Computed values

Crystal; Symmetry; Case; Functional; Remark; Result; experiment
NbBaTe3; No. 194; -; vdW-DF3-opt2; -; volume 32 Å³/atom; -
Fe2NaAsN; No. 63; double counting: fixed, kelvin: 600; PBEsol+DMFT at 600 K with a fixed double counting; -; magnetic ions' share of the states at the poorer edge of the gap by DMFT, taken as 0 if there is no gap or a wide band sets it 0.0 %; -
SrMnO3; Pm-3m; -; r2SCAN+rVV10; -; "density 5.86 g/cm³; energy above competing phases 29 meV/atom; cohesive energy 5.47 eV/atom"; -
Nd4O4Se3; No. 38; -; r2SCAN+rVV10; -; volume 20 Å³/atom; volume 19.66 Å³/atom (293 K, diffraction)
La3YC6; R3c; -; DFT (r2SCAN); -; energy of formation -0.3 eV/atom; -
tantalum diarsenide; No. 139; -; PET-OMAD-S (machine-learned potential); -; "elastic constant C44 72.88 GPa; Poisson's ratio (Hill average) 0.256; longitudinal speed of sound in a polycrystal 4.796 km/s; transverse speed of sound in a polycrystal 2.747 km/s; elastic Debye temperature 357.5 K"; -
SnTa2Se4; R3m; -; DFT-PBE; -; volume 24 Å³/atom; -
SnCdS2; No. 115; -; rev-vdW-DF2; -; theoretical smallest direct gap 0.902 eV; -
VTiF6; No. 225; -; r2SCAN+U; the magnetic order is undecided; "largest atomic moment 2.10 μB; magnetisation 0.29 T; lead of parallel spins over the best other order 0.5 meV per magnetic atom"; -
Sn2Ag2Sm; No. 139; -; DFT (r2SCAN); -; "density 8.43 g/cm³; energy above competing phases 60 meV/atom; states at Fermi level 0.22 per eV per atom"; -
Al2Ba3Si2; No. 71; -; DFT (r2SCAN); -; net moment 0.0 μB/atom; -
Al3Rh; No. 187; -; DFT (r2SCAN); -; density of states within about 0.2 eV of the Fermi level 0.435 states/eV per atom; -
In2CdPt2Pd; No. 65; -; r2SCAN+rVV10; -; theoretical band gap 0.0 eV; -
β-antimony(III,V) oxide; No. 15; -; the Bethe-Salpeter equation (on r2SCAN's bands); -; binding energy of the lowest singlet exciton by the Bethe-Salpeter equation 0.339 eV; -
TlSr; No. 221; -; DFT (LDA); -; "density 7.86 g/cm³; states at Fermi level 0.55 per eV per atom"; -
AlNaSiO4; No. 82; -; AFQMC on cohesion (against r2SCAN); -; correction by AFQMC to the cohesive energy 0.01 eV per atom; -
inverse spinel nickel manganite; No. 74; -; DFT-PBE; -; "largest atomic moment 3.47 μB; magnetisation 0.00 T; size of the spin polarisation at Fermi level 100 %; lead of parallel spins over the best other order -143 meV per magnetic atom"; NiMn2O4 (Fd-3m): saturation moment per atom 0.0943 μB (cation distribution parameter y = 0.80)
α-LiAlO2; R-3m; -1.5% uniaxial strain along [0001]; DFT-PBEsol; -; "energy relative to the unstrained cell 1.482 meV/atom; uniaxial stress, positive in tension -3.841 GPa"; -
NbTaW2; Cmm2; -; PBEsol+SOC; doubtful: it includes the strain energy of another functional's geometry; energy of formation 0.0 eV/atom; -
PtGeS; No. 29; -; hybrid DFT (HSE06); -; energy of formation -0.7 eV/atom; -
NiCs2P; No. 187; -; r2SCAN+rVV10; -; "highest plasma frequency 4.97 eV; ratio of the highest to the middle plasma frequency 8.3"; -
IrTh2Cl2; No. 164; -; HSE06+D3; -; "largest atomic moment 0.10 μB; magnetisation 0.06 T"; -
hcp rhenium; No. 194; +3% biaxial strain parallel to (10-10); DFT-PBEsol; -; lowest optical phonon at the zone centre (negative if imaginary) 52.25 cm⁻¹; -
Ir2EuSi2; No. 139; -; DFT (r2SCAN); -; bulk modulus 144 GPa; -
crystal of germanium grown at 450 °C with magnesium impurities at a density of 10^20.21 cm⁻³; -; -; VASP (PBEsol with hybrid band edges); -; supersaturation 0.905 eV; -
europium(III) oxybromide; No. 129; -; DFT-PBE; -; volume 24 Å³/atom; volume 20.57 Å³/atom (diffraction)
ScAsPo; No. 129; -; r2SCAN+rVV10; -; net moment 0.0 μB/atom; -
RuNi; No. 166; fixed NiCu cell; DFT-PBEsol; -; "resistivity times mean free path, ρλ (mean over directions) 4.341 10⁻¹⁶ Ω m²; resistivity times mean free path, ρλ (in the basal plane) 4.206 10⁻¹⁶ Ω m²; resistivity times mean free path, ρλ (along c) 4.639 10⁻¹⁶ Ω m²"; -
K2ZnF4; I4/mmm; -; SevenNet-l3i5 (machine-learned potential); -; volume 16 Å³/atom; volume 15.42 Å³/atom (diffraction)
orthorhombic antimony(III) selenide; -; 2D slab, N = 2 layers; optB88-vdW; -; cleavage energy 0.5 J/m2; -
cubic pyrochlore bismuth pyrotitanate; -; -; DFT (r2SCAN); -; energy of formation -2.4 eV/atom; -
AlCo4Si3; No. 146; -; DFT-PBE; -; volume 11 Å³/atom; -